Compound & Space group & System & Method & Remark & Result & observed \\
\hline
WS$_2$ containing 10^20.4 Nb atoms/cm³, grown at 900 °C and anion richness 0.85 (0 = anion-poor, 1 = anion-rich) & - & - & VASP (PBEsol with hybrid band edges) & - & log10 of the holes per cm³ 19.84; log10 of the solubility per cm³ 20.41; supersaturation -0.0394 eV & - \\
PbSnAs2 & R3m & - & r2SCAN+rVV10 & - & hole mass (harmonic mean over directions) 0.391 m_e & - \\
hcp Cd & - & pressure: 3 GPa & DFT (r2SCAN) & without LO-TO splitting & highest zone-center phonon 123 cm-1 & - \\
vanadium tin selenide VSnSe$_4$ & #12 & 2D sheet, layer number N = 1 & PBE+D3(BJ) & - & formation energy -0.3 eV/atom & - \\
Ni2(PO4)Cl & I41/amd & - & r2SCAN+U & - & density 4.12 g/cm³ & - \\
TiTaWAl$_5$ intermetallic & #123 & - & DFT-PBEsol & - & formation energy -0.2 eV/atom & - \\
Th$_2$Pb intermetallic & #62 & - & DFT (r2SCAN) & - & density 11.91 g/cm³; energy above competing phases 67 meV/atom; cohesive energy 5.21 eV/atom; states at Fermi level 0.94 per eV per atom & - \\
gallium aluminum antimonide GaAlSb$_2$ & #115 & - & DFT-PBEsol & - & electron effective mass 0.11 m_e & - \\
Li$_4$Sr$_3$Ge$_2$N$_6$ & #12 & - & DFT (r2SCAN) & - & density 4.46 g/cm³; cohesive energy 3.94 eV/atom & - \\
LiCl·H2O & Cmcm & - & r2SCAN+D3 & - & volume 11 Å³/atom & volume 11.10 Å³/atom (diffraction) \\
PbU$_2$O$_4$Cl$_4$ & #11 & - & r2SCAN+rVV10 & - & density 6.17 g/cm³; energy above competing phases 22 meV/atom; cohesive energy 5.52 eV/atom & - \\
L12 TaCo$_3$ & #221 & - & DFT-PBE & - & volume 12 Å³/atom & volume 12.36 Å³/atom (diffraction) \\